Computed values

When AlBaSiH (P3m1) is calculated with PBEsol, the elastic stiffness coefficient c33 is 64.51 GPa, the elastic stiffness coefficient c44 is 44.58 GPa, the Voigt-Reuss-Hill Poisson ratio ν_VRH is 0.193, the polycrystalline P-wave velocity is 5.247 km/s, the vt (polycrystal) is 3.236 km/s and the elastic Debye temperature θD is 389.3 K.

When PtBeZn (P63/mmc) is calculated with r2SCAN, the E_form is -0.48 eV/atom.

When the (11-20) surface of copper gallium disulfide (CuGaS2) (P3m1) (d_slab = 3.7 Å) is calculated with PBEsol (remark: doubtful), the average nearest-neighbor distance is 2.192 Å and the separation of the closest pair of atoms is 2.169 Å.

When FeSnF5 (I4) is calculated with r²SCAN+U, the E_form is -2.46 eV/atom.

We ran r2SCAN on anti-Ruddlesden-Popper Ba4Sb2O (I4/mmm) and found that its mean atomic volume is 36.5 A^3/atom. In experiments on it, the volume is 33.55 Å³/atom (diffraction).

When AuTe2Br (Cmcm) is calculated with r²SCAN+rVV10, from the Fermi surface, the mean intraband plasma frequency is 1.40 eV.

We ran WC on the (110) surface of FeNiZnSn (P4mm) (4.3 Å film) and found that its calculated Eg is 0.00 eV.

We ran PBE on OsCaO2Se (P4/mmm) (under 6 GPa) and found that its a is 3.867 Å, its c lattice constant is 5.327 Å, its crystallographic density Dx is 7.114 g cm⁻³, its average nearest-neighbor distance is 2.240 Å, its shortest Ca–neighbor distance in the first coordination shell is 2.734 Å and its longest Ca bond length in the first coordination shell is 2.734 Å.

We ran r²SCAN on ZnS incorporating 15% ZnSe and 10^17 sodium atoms per cm³, grown at 1000 °C with anion share 1 under a hydrogen pressure of 10^−1 bar and subsequently heat-treated at 500 °C (remark: hydrogen from H2 or its compound with the anion, whichever gives it the lower chemical potential; in holes, at the solubility limit) and found that its log₁₀(doping limit/cm⁻³) is 17.77.

When ordered In0.25Ga0.75Sb (P-43m) is calculated with PBEsol, the E_form is -0.10 eV/atom.

We ran PBEsol on Al2Pd2Ba (P4/nmm) (wavelength: 633, thickness: 10) and found that its minimum plasma energy over polarizations is 3.30 eV, its reflectance R at λ = 633 nm is 68 %, its plasmonic FOM (−Re ε/Im ε) at 633 nm is 0.83, its lightness index L* is 85, its a* is -6 and its CIELAB yellow-blue coordinate b* is 18.

When WTa2N3 (P-6) is calculated with MACE-MPA-0 (machine-learned potential), the elastic stiffness coefficient c11 is 319.9 GPa, the elastic stiffness coefficient c12 is 393.8 GPa, the elastic stiffness coefficient c13 is 230.0 GPa, the elastic stiffness coefficient c33 is 476.2 GPa and the elastic stiffness coefficient c44 is 78.52 GPa.